monoclinic TaNi3 by r²SCAN => V/N 12.0 Å³ per atom [measured: TaNi3 (Pmmn): volume = 12.34 Å³/atom (diffraction)]
LiBaBiICl5 in P1 by r²SCAN => E_form -1.83 eV atom⁻¹
Ba2Ca2Au3 in C2/m by r²SCAN => DOS at the Fermi level (SOC included) 0.58 per eV per atom
NiPtGa in P63/mmc by r²SCAN => average Ni Bader charge -0.01 e, average Pt Bader charge -0.69 e, average Ga Bader charge 0.69 e
Pt3AuSn6 in R-3m by r²SCAN => second-order elastic constant C11 146 GPa, second-order elastic constant C12 87.8 GPa, second-order elastic constant C13 71.1 GPa, second-order elastic constant C33 183 GPa, second-order elastic constant C44 19.1 GPa, second-order elastic constant C14 5.7 GPa
K3Nd3PaS8 in R-3m by r2SCAN+rVV10 => size of the spin moment μ_S per protactinium atom with spin-orbit interaction, neglecting 4f moments 0.86 Bohr magnetons, total spin moment without the 4f contribution (with SOC) 0.95 μB per formula unit
Cs2PbF6 in Fm-3m, same cell size and shape as Cs2SnF6 by GW (G₀W₀@HSE06) => theoretical electronic band gap 8.06 eV
Mg3PdO2(BO3)2 in C2/m by r²SCAN => second-order elastic constant C11 286 GPa, second-order elastic constant C12 69.8 GPa, second-order elastic constant C13 97.1 GPa, second-order elastic constant C22 258 GPa, second-order elastic constant C23 81.0 GPa, second-order elastic constant C33 347 GPa
LaRu2Si2N in I4/mmm by GGA-PBEsol => electronic density of states near the Fermi level (within about 0.4 eV) 0.387 states/eV per atom, G_H 63.73 GPa, E_VRH 171.3 GPa, C11 248.8 GPa, C12 128.4 GPa, C13 156.5 GPa
LaCu2O4 in C2/c by r²SCAN => second-order elastic constant C11 201 GPa, second-order elastic constant C12 117 GPa, second-order elastic constant C13 119 GPa, second-order elastic constant C22 357 GPa, second-order elastic constant C23 122 GPa, second-order elastic constant C33 192 GPa
beta-gallia in C2/m, complex formed by a Be substitutional on Ga and a S substitutional on O by HSE => metastable transition level ε(+3/+2) measured from the VBM 2.39 eV, metastable transition level ε(+3/+2) measured down from the CBM 1.79 eV, metastable transition level ε(+2/+1) measured from the VBM 1.17 eV, metastable transition level ε(+2/+1) measured down from the CBM 3.02 eV, metastable transition level ε(+1/0) measured from the VBM 2.23 eV, metastable transition level ε(+1/0) measured down from the CBM 1.95 eV
YPd5Te in P4/mmm by PET-OMat-S (machine-learned potential) => wavenumber of the lowest-lying optical phonon at the Brillouin zone centre (negative if imaginary) 86.18 cm⁻¹